HSE06 hybrid DFT gives N-Nb2O5 (C2/m) a volume of 14.0 Å³/atom. Experiment gives Nb2O5 (C2/c) a volume of 11.91 Å³/atom (diffraction).

r2SCAN meta-GGA predicts that In4AlAs5 (Imm2) has a volume of 27.2 Å³/atom.